Simulation summary

| Compound | Symmetry | Theory | Remark | Result | expt. |
|---|---|---|---|---|---|
| RuCrSmSrO6 | P2/c, No. 13 | r2SCAN meta-GGA | 4f moments left out | highest magnetic moment on any atom 2.27 μ_B; net magnetization 0.00 T; magnetic energy difference ΔE = E_other − EFM (lowest-energy other order) -92.8 meV per magnetic atom | - |
| Ti2BaAs2O | P4/mmm, No. 123 | r2SCAN meta-GGA | - | highest magnetic moment on any atom 0.43 μ_B; net magnetization 0.00 T; abs(P(EF)) 0.00 %; magnetic energy difference ΔE = E_other − EFM (lowest-energy other order) -17 meV per magnetic atom | - |
| Ga5Co6Ti | Cmmm, No. 65 | r2SCAN meta-GGA | - | highest magnetic moment on any atom 0.88 μ_B; net magnetization 0.00 T; abs(P(EF)) 0.00 %; magnetic energy difference ΔE = E_other − EFM (lowest-energy other order) -35 meV per magnetic atom | - |
| Cs4Mn3AsF15 | Pmmn, No. 59 | r2SCAN+U | - | highest magnetic moment on any atom 4.28 μ_B; net magnetization 0.00 T; magnetic energy difference ΔE = E_other − EFM (lowest-energy other order) -19 meV per magnetic atom | - |
| ZrFeO4 | P21/c, No. 14 | r2SCAN+U | - | highest magnetic moment on any atom 3.30 μ_B; net magnetization 0.00 T; magnetic energy difference ΔE = E_other − EFM (lowest-energy other order) -9 meV per magnetic atom | - |
| Ga31RuSb8As24 | Cm, No. 8 | r2SCAN+rVV10 | - | highest magnetic moment on any atom 0.35 μ_B; net magnetization 0.00 T; magnetic energy difference ΔE = E_other − EFM (lowest-energy other order) -16 meV per magnetic atom | - |
| MnFe2Si | Fm-3m, No. 225 | r2SCAN meta-GGA | - | highest magnetic moment on any atom 2.76 μ_B; net magnetization 0.00 T; abs(P(EF)) 0.00 %; magnetic energy difference ΔE = E_other − EFM (lowest-energy other order) -50 meV per magnetic atom | saturation moment per atom = 0.4625 μB (2 K, spontaneous magnetization) |
| EuDy2Ta2WN6 | Cmcm | r2SCAN meta-GGA | 4f moments left out; the magnetic order is undecided | highest magnetic moment on any atom 6.46 μ_B; net magnetization 0.56 T; abs(P(EF)) 76 %; magnetic energy difference ΔE = E_other − EFM (lowest-energy other order) 2 meV per magnetic atom | - |
| Li7CoO16 | C2/m, No. 12 | r2SCANh | the magnetic order is undecided | highest magnetic moment on any atom 0.42 μ_B; net magnetization 0.00 T | - |
| monazite cerium(III) vanadate | - | r2SCAN+U | the magnetic order is undecided | highest magnetic moment on any atom 0.93 μ_B; net magnetization 0.14 T; magnetic energy difference ΔE = E_other − EFM (lowest-energy other order) 0.0 meV per magnetic atom | - |
| Cr2VC2 | Cmc21, No. 36 | r2SCAN meta-GGA | - | highest magnetic moment on any atom 1.27 μ_B; net magnetization 0.00 T; abs(P(EF)) 0.00 %; magnetic energy difference ΔE = E_other − EFM (lowest-energy other order) -32 meV per magnetic atom | - |
| Sn7FeBa24O40 | C2, No. 5 | r2SCAN meta-GGA | the magnetic order is undecided | highest magnetic moment on any atom 2.84 μ_B; net magnetization 0.03 T; magnetic energy difference ΔE = E_other − EFM (lowest-energy other order) 0.0 meV per magnetic atom | - |
| Al2FeMn | P4/mmm, No. 123 | r2SCAN meta-GGA | - | highest magnetic moment on any atom 3.16 μ_B; net magnetization 0.00 T; abs(P(EF)) 0.00 %; magnetic energy difference ΔE = E_other − EFM (lowest-energy other order) -84 meV per magnetic atom | Al2FeMn (alloy, Pm-3m): saturation moment per atom = 0.44 μB (2 K, SQUID) |
| Ti2O3 (dititanium trioxide) | Pbcn, No. 60 | r2SCAN+U | - | highest magnetic moment on any atom 0.68 μ_B; net magnetization 0.00 T; magnetic energy difference ΔE = E_other − EFM (lowest-energy other order) -19 meV per magnetic atom | - |
| CoMn3Ta2 | R-3m, No. 166 | r2SCAN meta-GGA | - | highest magnetic moment on any atom 2.50 μ_B; net magnetization 1.06 T; abs(P(EF)) 9 %; magnetic energy difference ΔE = E_other − EFM (lowest-energy other order) 23 meV per magnetic atom | - |
| Ti2MnS6 | P-3m1, No. 164 | r2SCAN+U | the magnetic order is undecided | highest magnetic moment on any atom 3.40 μ_B; net magnetization 0.19 T; magnetic energy difference ΔE = E_other − EFM (lowest-energy other order) 0.0 meV per magnetic atom | - |